{"compound": "InSb2S4Cl(2 0 -1) surface", "space_group": "C2/m", "system": "half a plane of S termination above Sb2Cl", "method": "r2SCAN+rVV10", "surface relaxation Δz of the outer S atoms (relative to the slab center, outward positive) [Å]": -0.07}
{"compound": "MgFeGe2O6", "space_group": "C2/c", "method": "r2SCAN+U", "bulk modulus B [GPa]": 132}
{"compound": "Ca3Be6(B3O10)(BO3)2F", "space_group": "P6_3/m", "method": "r2SCAN + SOC", "magnitude of the valence-band spin splitting [meV]": 0.00, "linear-in-k valence-band spin-splitting parameter [eV Å]": 0.00, "conduction-band spin splitting [meV]": 0.00, "conduction-band spin-splitting constant α [eV Å]": 0.00}
{"compound": "NbCoNi2", "space_group": "Amm2", "method": "DFT-r2SCAN", "elastic shear modulus [GPa]": 101, "elastic modulus (E) [GPa]": 262, "lateral contraction ratio ν": 0.29, "density [g cm⁻³]": 9.34, "bulk modulus [GPa]": 210, "elastic anisotropy index Aᵁ": 0.14}
{"compound": "Ti4S3Se3Te2", "space_group": "P3m1", "method": "rVV10", "bulk modulus B [GPa]": 36}
{"compound": "LaInBr4", "space_group": "R-3m", "method": "r2SCAN + SOC", "r2SCAN+SOC band gap [eV]": 2.63}
{"compound": "ScTi2InC", "space_group": "P4/mmm", "method": "SOGGA", "electronic density of states near the Fermi level (within about 0.2 eV) [states/eV per atom]": 0.641, "Voigt–Reuss–Hill shear modulus [GPa]": 103.9, "Hill-averaged Young's modulus [GPa]": 249.9, "elastic modulus C11 [GPa]": 309.0, "elastic modulus C12 [GPa]": 75.83, "elastic modulus C13 [GPa]": 49.96}
{"compound": "CsNbCl6", "space_group": "R-3", "system": "under 8 GPa", "method": "DFT-HSE06", "theoretical energy band gap [eV]": 3.01}
{"compound": "GaAs0.5Sb0.5/In0.25Al0.75As on In0.21Ga0.79As(001)", "method": "HSE06 + SOC", "conduction band discontinuity ΔE_c (positive if higher in In0.25Al0.75As) [eV]": 0.166, "valence band discontinuity ΔE_v (positive if higher in GaAs0.5Sb0.5) [eV]": 0.933, "theoretical energy gap of GaAs0.5Sb0.5 [eV]": 0.833, "theoretical energy gap of In0.25Al0.75As [eV]": 1.93}
{"compound": "LaWN3", "space_group": "Amm2", "method": "DFT-HSE06", "theoretical band-gap energy (incl. SOC) [eV]": 0.00, "lab value": "LaWN3 (R3c): band gap = 1.2 eV (powder)"}
{"compound": "MgHg3ZnTe5", "space_group": "R3m", "system": "+2.4% uniaxial strain along [11-20]", "method": "MACE-MPA-0 (machine-learned potential)", "volume per atom [Å³/atom]": 35.4}
{"compound": "SrMg3Cu", "space_group": "P21/m", "method": "DFT-r2SCAN", "unscreened free-electron (Drude) plasma energy [eV]": 4.40, "smallest eigenvalue of the unscreened plasma frequency tensor [eV]": 4.00, "lowest plasmon energy ħω_pl [eV]": 9.51, "LSPR quality factor −ε′/ε″ (λ = 633 nm)": 1.3, "solar absorptance α_s (opaque) [%]": 24, "visible light transmittance of a 10 nm film [%]": 32}